Calculated properties

crystal; symmetry; expt.; method; result
CaPd3Ge; P4mm; -; r²SCAN; "energy above hull 20 meV/atom; cohesive energy 4.35 eV/atom; states at Fermi level 0.23 per eV per atom; unenhanced Sommerfeld coefficient 2.70 mJ/(mol K²); density 7.74 g/cm³"
AgCuZnSnTe4; I-4; -; r²SCAN+rVV10; "vibrational entropy (50 K) 68.0 J/(mol K); vibrational entropy (100 K) 156.0 J/(mol K); vibrational entropy (200 K) 276.0 J/(mol K); vibrational entropy (298 K) 352.0 J/(mol K); vibrational entropy (600 K) 488.8 J/(mol K); vibrational entropy (1000 K) 590.4 J/(mol K)"
LaNiSn3; Cmmm; -; r²SCAN; "energy above hull 0.0 meV/atom; cohesive energy 4.26 eV/atom; states at Fermi level 0.31 per eV per atom; unenhanced Sommerfeld coefficient 3.65 mJ/(mol K²); density 7.53 g/cm³; formation energy with spin-orbit coupling -0.586 eV/atom"
Zr2TcCo; Fm-3m; -; r²SCAN, quasi-harmonic to first order, at constant pressure, with the electrons' part, if any; heat capacity at constant pressure at 300 K by r2SCAN 96.0 J/(mol K)
ZrTi4Co; P4/mmm; -; PBEsol+DMFT; electronic heat capacity coefficient γ 16.668 mJ/(mol K²)
Sm5Ru19P12; P-62m; -; r²SCAN; "energy above hull 0.0 meV/atom; states at Fermi level 0.44 per eV per atom; unenhanced Sommerfeld coefficient 37.1 mJ/(mol K²); density 9.37 g/cm³"
BaNb2O6; C2/m; -; r²SCAN; "isochoric heat capacity (50 K) 35.1 J/(mol K); isochoric heat capacity (100 K) 81.9 J/(mol K); isochoric heat capacity (200 K) 141.3 J/(mol K); isochoric heat capacity (298 K) 172.8 J/(mol K); isochoric heat capacity (600 K) 207.0 J/(mol K); isochoric heat capacity (1000 K) 217.8 J/(mol K)"
Hf2TiNi4Si4; Immm; -; r²SCAN; "energy above hull 16 meV/atom; cohesive energy 5.80 eV/atom; states at Fermi level 0.21 per eV per atom; unenhanced Sommerfeld coefficient 5.4 mJ/(mol K²); density 8.37 g/cm³; formation energy with spin-orbit coupling -0.833 eV/atom"
Cu3OF5; P1; -; r²SCAN; "energy above hull 74 meV/atom; cohesive energy 3.64 eV/atom; states at Fermi level 0.10 per eV per atom; unenhanced Sommerfeld coefficient 2.07 mJ/(mol K²); density 5.08 g/cm³"
Li10Zn4O9; P42/nmc; -; r²SCAN; "vibrational entropy (50 K) 14 J/(mol K); vibrational entropy (100 K) 64 J/(mol K); vibrational entropy (200 K) 214 J/(mol K); vibrational entropy (298 K) 361 J/(mol K); vibrational entropy (600 K) 699 J/(mol K); vibrational entropy (1000 K) 978 J/(mol K)"
La3MgAg; Cmcm; -; r²SCAN; "energy above hull 57 meV/atom; cohesive energy 3.38 eV/atom; states at Fermi level 0.96 per eV per atom; unenhanced Sommerfeld coefficient 11.30 mJ/(mol K²); density 5.81 g/cm³"
Cu3Au-type Ni3Sn; -; Ni3Sn (P63/mmc): Sommerfeld coefficient 9 mJ/(mol K²) (from the heat capacity, on a polycrystal); PBEsol + SOC; "electron phonon coupling lambda 0.11; three lowest branches share of lambda 50 %; superconducting temperature 0.00 K; superconducting temperature anisotropic 0.00 K; Sommerfeld coefficient with phonon enhancement 8.1 mJ/(K² mol of formula units); states of both spins at Fermi level 0.78 per eV per atom"
Sc5Ru4Sn; P4/mmm; -; r²SCAN; "energy above hull 16 meV/atom; cohesive energy 5.48 eV/atom; states at Fermi level 0.44 per eV per atom; unenhanced Sommerfeld coefficient 10.4 mJ/(mol K²); density 7.10 g/cm³; formation energy with spin-orbit coupling -0.619 eV/atom"
HfZrV2Ge2; P4mm; -; PBEsol+DMFT; electronic heat capacity coefficient γ 7.014 mJ/(mol K²)
Mo4Ru3Co; I4/mmm; -; PBEsol+DMFT; electronic heat capacity coefficient γ 24.064 mJ/(mol K²)
TiRh3; Pm-3m; Sommerfeld coefficient 11.4 mJ/(mol K²) (low-temperature specific heat), density 10.51 g/cm³; r²SCAN; "energy above hull 0.0 meV/atom; cohesive energy 5.92 eV/atom; states at Fermi level 0.83 per eV per atom; unenhanced Sommerfeld coefficient 7.76 mJ/(mol K²); density 10.62 g/cm³"